Calculated properties

[r²SCAN] LaNiRhGaSb [No. 129]: shear modulus = 51.0 GPa, modulus of elasticity in tension = 134 GPa, Poisson's ratio = 0.31, density ρ = 8.48 g/cc, modulus of hydrostatic compression = 118 GPa, elastic anisotropy (universal index) = 0.35
[M08-SO] TiSi₃C₄ [No. 38], -2% equibiaxial strain in (001): calculated min. direct gap = 5.075 eV
[r2SCAN0] spinel cadmium aluminate [No. 227]: total magnetic moment per atom = 0.00 μB per atom
[r2SCAN+U] PbAc₂NiO₆ [No. 12]: splitting between the top valence band and the next same-spin band = 0.28 eV
[r²SCAN] Y4RuAg3 [P4/mmm]: abs. cross section per particle volume (small sphere in water, 400–700 nm) = 27 μm²/μm³, abs. cross section per particle volume (small sphere in water, 700–1350 nm) = 8.1 μm²/μm³
[r2SCAN+rVV10] ErSeI [No. 59], temperature: 300 K: upper cut-off frequency enclosing 50% of the integrated spectral thermal conductivity κ(ω) for 100 nm grains = 53 cm⁻¹, upper cut-off frequency enclosing 90% of the integrated spectral thermal conductivity κ(ω) for 100 nm grains = 143 cm⁻¹
[r²SCAN] Ti₃Mn [No. 71]: calculated band gap Eg = 0.00 eV
[r²SCAN] Al₂NbVO₈ [No. 216], m/n superlattice, m = 1, n = 1 (remark: doubtful): me* = 6.46 m_0
[r2SCAN+rVV10] HfO₂–Al₂O₃–La₂O₃ glass (88.3 mol% HfO₂, 8.4 mol% Al₂O₃, 3.4 mol% La₂O₃) (remark: a learned potential made the glass): density ρ = 8.516 g/cc, modulus of elasticity in tension = 139.082 GPa, avg. CN of cations = 6.163, average bond distance = 2.108 angstrom, formation energy relative to the pure elements = -3.670 eV per atom
[r2SCAN0] Cd4P2I3 [Pbca]: mean atomic volume = 29.2 A^3/atom; vs lab value: volume 28.83 Å³/atom (diffraction)
[r2SCAN+rVV10] thallium fluoroberyllate (001) [Pnma]/Sr₂ZnN₂(001) [I4/mmm] junction: interface separation energy = 0.70 J/m2, shortest interatomic distance across the interface = 2.40 angstrom, interface dipole barrier = 0.78 eV
[GGA-PBEsol] Cu₅Al₁₁ [No. 99], copper-site platinum (site 2 of 5), 20% Pt substitution: average DOS within approximately ±0.4 eV of the Fermi level = 0.353 states/eV per atom